Computed values

LDA gives beta-gallium(II) sulfide [P6₃/mmc] (remark: without LO-TO splitting) a highest Γ-point phonon frequency of 376 cm⁻¹. In experiments on it, the highest zone-centre phonon is 360.7 cm⁻¹ (β, 293 K, A1g, Raman-active modes, Raman scattering).
r²SCAN+rVV10 gives CaPbTe₂ (calcium lead telluride) [R3̄m] a mean atomic volume of 33.4 Å³ per atom.
vdW-DF-cx gives YTiGe (yttrium titanium germanide) [I4/mmm] a mean atomic volume of 20.4 Å³ per atom. In experiments on YTiGe (I4/mmm), the volume is 20.85 Å³/atom (diffraction).
HSE06 predicts that AuSeO₄ [P1̄] has a calculated lowest direct bandgap of 1.11 eV, a calculated Eg (with SOC) of 0.98 eV and a calculated spin-orbit-corrected direct band-gap energy of 1.02 eV.
r²SCAN + SOC gives Sr₄Bi₂O (strontium bismuth oxide) [I4/mmm] (remark: The undoped crystal's own electrons and holes change the coefficient by 10 μV/K or more up to 10¹⁸ per cm³ at 900 K, and the second set's often at heavier doping and lower temperature too. Those values hang on the gap, and on giving electrons and holes the same relaxation time. r2SCAN usually makes a gap too narrow. HSE06 gives these bands a gap of 0.86 eV) a ratio of electrical conductivity to relaxation time at 600 K without doping of 0.0023 ×10¹⁸ per Ω m s and a ratio of electrical conductivity to relaxation time at 900 K without doping of 0.047 ×10¹⁸ per Ω m s.
LDA predicts that Mg2Rh2Hg [Cmcm] has a formation energy per atom of -0.29 eV atom⁻¹.
HSE06 gives tantalum at the indium position in a-InGaZnO₄ (mean over sites) (remark: this method failed its lab check; a learned potential made the glass; only 1 of 6 sites gave a value) a (2+/+) double donor level above the valence band of 2.84 eV, a (2+/+) double donor level below the conduction band of -0.33 eV and a (+/0) donor level above the valence band of 2.60 eV.
r2SCAN gives CaInF3 [R3m] an In 5s orbital occupancy per atom of 1.7, a VBM-referenced center of mass of the occupied In 5s partial DOS of -1.49 eV, an In 5p orbital occupancy per atom of 0.6, a VBM-referenced center of mass of the occupied In 5p partial DOS of -2.93 eV, a F 2p orbital occupancy per atom of 5.7 and a VBM-referenced center of mass of the occupied F 2p partial DOS of -4.03 eV.